DFT results

Within PBEsol, cubic boron monoarsenide in F4̄3m (uniaxial strain ∥ [111]: +3.6%) (remark: without LO-TO splitting) is found to have a highest optical phonon frequency at Γ of 684 cm⁻¹. Experiment gives unstrained BAs (zinc blende, F-43m) a highest zone-centre phonon of 698 cm⁻¹ (single crystal, 294 K, Raman spectroscopy). Within PBEsol, rock-salt NaCl (remark: without LO-TO splitting) is found to have a highest optical phonon frequency at Γ of 171 cm⁻¹. As measured, NaCl (Fm-3m) has a highest zone-centre phonon of 164 cm⁻¹ (film, far-infrared transmission). Within PBEsol, RhAgCu2 in P3m1 (remark: without LO-TO splitting) is found to have a highest optical phonon frequency at Γ of 251 cm⁻¹. rhombohedral NaZn₄P₃ in R3̄m was studied in r²SCAN (remark: without LO-TO splitting), where its highest optical phonon frequency at Γ equals 333 cm⁻¹. Within HSE06, cubic double perovskite PMW (remark: without LO-TO splitting) is found to have a highest optical phonon frequency at Γ of 867 cm⁻¹. wurtzite cadmium monosulfide was studied in PBEsol (remark: without LO-TO splitting), where its highest optical phonon frequency at Γ equals 296 cm⁻¹. Experiment gives CdS (F-43m) a highest zone-centre phonon of 246 cm⁻¹ (film, 4.1 nm, 100 K, in situ resonant Raman). Within PBEsol, fluorite-type niobium dihydride (+2.4% axial strain along [001] at fixed cross-section) (remark: without LO-TO splitting) is found to have a highest optical phonon frequency at Γ of 1263 cm⁻¹. Within r²SCAN, hexagonal thorium(IV) selenide in P6̄2m (remark: without LO-TO splitting) is found to have a highest optical phonon frequency at Γ of 215 cm⁻¹. Within PBE, trigonal Hf₂CP in P3̄m1 (remark: without LO-TO splitting) is found to have a highest optical phonon frequency at Γ of 533 cm⁻¹. 2H-CuInO2 in P63/mmc was studied in PBEsol (remark: without LO-TO splitting), where its highest optical phonon frequency at Γ equals 710 cm⁻¹. Experimentally, CuInO2 (3-layer polytype, R-3m) has a highest zone-centre phonon of 678 cm⁻¹ (powder, Raman). Within r2SCAN+rVV10, orthorhombic YCuS₂ in Pnma (remark: without LO-TO splitting) is found to have a highest optical phonon frequency at Γ of 380 cm⁻¹. Mg3Sb2 in P-3m1 (-1.5% biaxial strain in the (0001) plane) was studied in PBEsol (remark: without LO-TO splitting), where its highest optical phonon frequency at Γ equals 251 cm⁻¹. cubic ordered CdTe₀.₇₅Se₀.₂₅ in P4̄3m (biaxially strained by +3% in the (111) plane) was studied in r²SCAN (remark: without LO-TO splitting), where its highest optical phonon frequency at Γ equals 156 cm⁻¹. B2 MgAg (at 5 GPa) was studied in PET-MAD-S 1.6 (machine-learned potential) (remark: without LO-TO splitting), where its highest optical phonon frequency at Γ equals 236 cm⁻¹. Within PBEsol, WSiC2 in P3m1 (remark: without LO-TO splitting) is found to have a highest optical phonon frequency at Γ of 780 cm⁻¹. Within PBE, cubic Ca₂OsH₆ in Fm3̄m (biaxially strained by +2% in the (110) plane) (remark: without LO-TO splitting) is found to have a highest optical phonon frequency at Γ of 1919 cm⁻¹. Within PET-OMat-S (machine-learned potential), tetragonal ordered PtGe₀.₅Si₀.₅ in P4/mmm (remark: without LO-TO splitting) is found to have a highest optical phonon frequency at Γ of 296 cm⁻¹. Within r²SCAN, orthorhombic TaWAl₆ in Cmmm (remark: without LO-TO splitting) is found to have a highest optical phonon frequency at Γ of 407 cm⁻¹. Within GFN1-xTB (tight binding), ZB indium monophosphide (+2% axial strain along [111] at fixed cross-section) (remark: without LO-TO splitting) is found to have a highest optical phonon frequency at Γ of 323 cm⁻¹. Measurements on unstrained InP (zinc blende, F-43m) find a highest zone-centre phonon of 302 cm⁻¹ (confocal micro-Raman). ThCr2Si2-type BaZn₂P₂ was studied in PBEsol (remark: without LO-TO splitting), where its highest optical phonon frequency at Γ equals 301 cm⁻¹. zinc-blende CdTe in F-43m (+3% biaxial strain in the (001) plane) was studied in LDA (remark: without LO-TO splitting), where its highest optical phonon frequency at Γ equals 145 cm⁻¹. Experimentally, unstrained CdTe (F-43m) has a highest zone-centre phonon of 141 cm⁻¹ (Raman scattering). Within r²SCAN, rhombohedral LaAgO₂ in R3̄m (remark: without LO-TO splitting) is found to have a highest optical phonon frequency at Γ of 575 cm⁻¹. Within r2SCAN+rVV10, monoclinic ScI₃Cl₂ in C2/m (remark: without LO-TO splitting) is found to have a highest optical phonon frequency at Γ of 292 cm⁻¹. BaS in Fm-3m (on the lattice of PbS) was studied in PBEsol (remark: without LO-TO splitting), where its highest optical phonon frequency at Γ equals 210 cm⁻¹. Experiment gives unstrained BaS (NaCl type, Fm-3m) a zone-centre TO phonon of 158 cm⁻¹.